Simulation summary

r2SCAN meta-GGA run on Co3Ge2 [#187] finished: mean Co Bader volume = 11.4 Å3, mean Ge Bader volume = 15.0 Å3
PET-OMAD-S (machine-learned potential) run on SrNiF6 [#166], at 12 GPa finished: cell volume per atom = 11 Å^3/atom; vs expt.: SrNiF6 (R-3m) at ambient pressure: volume = 12.02 Å³/atom (diffraction)